First-principles data

Calculations on Pb6O4(BO3)(NO3) (Pmmn) with HSE06 yield a computed electronic band gap of 3.18 eV.
Calculations on InSnSe (No. 164) with HSE06 yield a computed electronic band gap of 0.00 eV.
With HSE12s, we obtain for the (100) surface of ZrNbGa (No. 139) (3.8 Å thick film) a computed electronic band gap of 0.00 eV.
Calculations on Gd₃InO₆ (No. 148) with HSE06 yield a computed electronic band gap of 4.98 eV.
With r2SCAN+rVV10, we obtain for C₂H₆KN₄O₄P (No. 43) a computed electronic band gap of 5.87 eV.
With r2SCAN, we obtain for BeB₁₀C₄ (No. 5) a computed electronic band gap of 1.59 eV.
Calculations on CoCrSbO₆ (No. 102) with r2SCAN+U yield a computed electronic band gap of 0.72 eV.
With PBEsol, we obtain for FeCo₂Ga (No. 225) (at 1.5 GPa) a computed electronic band gap of 0.00 eV. Experiment gives FeCo2Ga (Fm-3m) at ambient pressure a band gap of 0 eV (metallic, no gap).
Calculations on the (110) surface of Ru₂NiAl₂ (No. 107) (6.2 Å thick film) with HSE06 yield a computed electronic band gap of 0.00 eV.
With HSE06, we obtain for CsLi₂Sb (No. 59) a computed electronic band gap of 1.45 eV.
Calculations on V2Os (P-3m1) (on the lattice of Nb2Os) with LDA yield a computed electronic band gap of 0.00 eV.
Calculations on C13H19Cl2NO (P-1) with HSE06 yield a computed electronic band gap of 3.87 eV.
Calculations on MgCdZnO₃ (No. 8) with HSE06 yield a computed electronic band gap of 2.41 eV.
With HSE06, we obtain for the (112̄0) surface of LaYZn₂In₂ (No. 164) (4.6 Å thick film) a computed electronic band gap of 0.00 eV.
With HSE06, we obtain for Y₂CuZn (No. 123) a computed electronic band gap of 0.00 eV.
With HSE06, we obtain for GaTi4Se8 (R-3m) a computed electronic band gap of 0.00 eV.
With HSE06, we obtain for Na2Be2Si3O9 (Pnma) a computed electronic band gap of 6.42 eV.
Calculations on AgInCr4S8 (F-43m) with HSE06 yield a computed electronic band gap of 1.29 eV.
With r2SCANh, we obtain for Sr₂Mg₃O₅ (No. 71) a computed electronic band gap of 3.20 eV.
With HSE06, we obtain for K₂NHS₂O₆ (dipotassium imidodisulfate) (No. 15) a computed electronic band gap of 7.16 eV.
With HSE06, we obtain for BaAg₂PbF₈ (No. 82) a computed electronic band gap of 1.99 eV.
With HSE06, we obtain for LaSnN (No. 129) (with the lattice vectors of LaSnO) a computed electronic band gap of 0.00 eV.
Calculations on Nb2O2IBr3 (P1) (+2% uniaxial strain along [010]) with r2SCAN+D3(BJ) yield a computed electronic band gap of 0.99 eV.
Calculations on LaBiO₂Cl₂ (No. 99) with HSE06 yield a computed electronic band gap of 3.54 eV.